Calculated properties

CmSb5O12 (R-3m), 121Sb Mössbauer parameters; DFT (r2SCAN); mean IS (vs. InSb): 3.40 mm/s
Nd2MoTe4O14 (P-1), Sb-for-Te substitution (Sb_{Te}); r²SCAN, against HSE06's band edges (remark: 4f levels left out); donor level below the CBM: 2.92 eV; depth of the defect's deepest level from the nearer band edge: 1.50 eV; dopant acceptor level above the VBM: 1.50 eV
C32H32N2O2 (P-1); r²SCAN+rVV10; calculated band gap Eg: 1.47 eV
PbCdI2Br2 (C2/m); r²SCAN+rVV10 shifted to the HSE06 gap; refractive index for 589 nm light polarised at an angle of 40° to the a-axis: 2.29; real part of the refractive index for E ∥ b at 589 nm: 2.33; RI at 589 nm (12° from the c axis): 2.42
ordered Mg0.5Cd0.5Te (P-4m2), Cd on the Te site (Cd_{Te}); r²SCAN+rVV10 with HSE06 band edges (remark: further charges may be stable); unpaired-electron count n_unp at a net charge of +2: 0.00; unpaired-electron count n_unp at a net charge of 0: 0.00; unpaired-electron count n_unp at a net charge of -1: 1
tritin tetraoxide (P42/mbc); DFT (r2SCAN); highest infrared-active longitudinal optical mode frequency: 603 cm-1
TiRuCu2 (P4/mmm); LDA (VWN); calculated band gap Eg: 0.00 eV
HgGeSe (C2/m); hybrid DFT (HSE06); calculated band gap Eg: 0.00 eV
Ba2IrO4 (I41/acd); DFT (r2SCAN) (remark: without LO-TO splitting); ω_max(Γ): 668 cm-1
C2/m Pt3Si(10-1) on R-3m RbLaO2(10-14); r²SCAN+rVV10; shortest interatomic distance across the interface: 1.65 Å; interfacial dipole: 3.25 eV
ordered BeTe0.5Se0.5 (P-4m2); DFT (r2SCAN); square root of the per-axis mean-square displacement (MSD) of Be at 0 K: 0.069 Å; square root of the per-axis mean-square displacement (MSD) of Te at 0 K: 0.035 Å; square root of the per-axis mean-square displacement (MSD) of Se at 0 K: 0.040 Å
CuAgB2S2Se2 (C2), biaxial ε∥ = -1.6%, (010) plane; DFT (r2SCAN); volume per atom: 16.3 Å3/atom
SrAg5F8 (I-4m2); DFT (r2SCAN); 4d orbital population per Ag atom (occupied states): 9.8; barycentre of the filled part of the Ag 4d band referenced to the valence band edge Ev: -1.64 eV; 2p orbital population per F atom (occupied states): 5.7; barycentre of the filled part of the F 2p band referenced to the valence band edge Ev: -3.65 eV
Mg2HfGeO6 (P-1), spin-paired calculation; DFT (r2SCAN); density: 5.62 g cm⁻³; cohesive energy: 5.93 eV atom⁻¹
ordered Ga0.5Al0.5P (R3m), biaxial ε∥ = -0.75%, (0001) plane; r²SCAN+D3(BJ); volume per atom: 20.1 Å3/atom
Y3NTe3 (P21/c); r²SCAN and r²SCAN+rVV10; highest infrared-active longitudinal optical mode frequency: 578 cm-1
MgTi2O4 (P21); r²SCAN+U shifted to the HSE06 gap; static index of refraction (electronic only): 2.07; ε_inf: 4.29; 589 nm refractive index: 2.22; long-wavelength birefringence: 0.275; Δn(589 nm): 0.457; energy at which direct absorption first reaches 1 per micrometre: 2.32 eV
HfZrSbP (P-6m2); DFT (LDA); E_f: -1.19 eV atom⁻¹
Sc(BF4)3 (P63/m); DFT (r2SCAN); E_above_hull: 3 meV per atom; cohesive energy: 5.38 eV atom⁻¹; density: 2.86 g cm⁻³
gallium monoarsenide (P42/mnm); HSE06 with spin–orbit coupling; intrinsic S at 600 K: -487 μV K⁻¹; intrinsic S at 900 K: -352 μV K⁻¹
Ag4SeF3 (I4/mmm); DFT (r2SCAN); modulus of elasticity in shear: 7.5 GPa; Young's modulus E: 21.8 GPa; negative ratio of transverse to axial strain: 0.45; density: 7.29 g cm⁻³; B: 78.6 GPa; universal elastic anisotropy (AU): 16
C4H11NO2 (P21/c), at 3 GPa; r²SCAN+D3(BJ); unit-cell parameter a: 5.623 Å; cell parameter along the b axis: 9.875 Å; cell length c: 10.23 Å; density: 1.497 g cm⁻³; average distance from each atom to its closest neighbor: 1.086 Å; minimum first-shell distance around C: 1.088 Å [experiment: C4H11NO2 (P21/c): a = 6.086 Å (single crystal, 200 K, single-crystal X-ray diffraction, on the paper's own axes)]
Na2NpO4 (Pbam); DFT (r2SCAN); E_above_hull: 0.0 meV per atom; cohesive energy: 5.23 eV atom⁻¹; density: 6.05 g cm⁻³; formation energy with SOC: -2.712 eV atom⁻¹ [experiment: formation enthalpy = -1763.8 kJ/mol, or -2.6115 eV/atom (α, 298.15 K)]
Na2UPu2Se6 (C2/m); r²SCAN+rVV10; effective valence band density of states (300 K): 9.9e+19 cm⁻³; energy separation to the next valence band of the same spin: 0.30 eV; E_VBM − E_VBM(opposite spin): 1.52 eV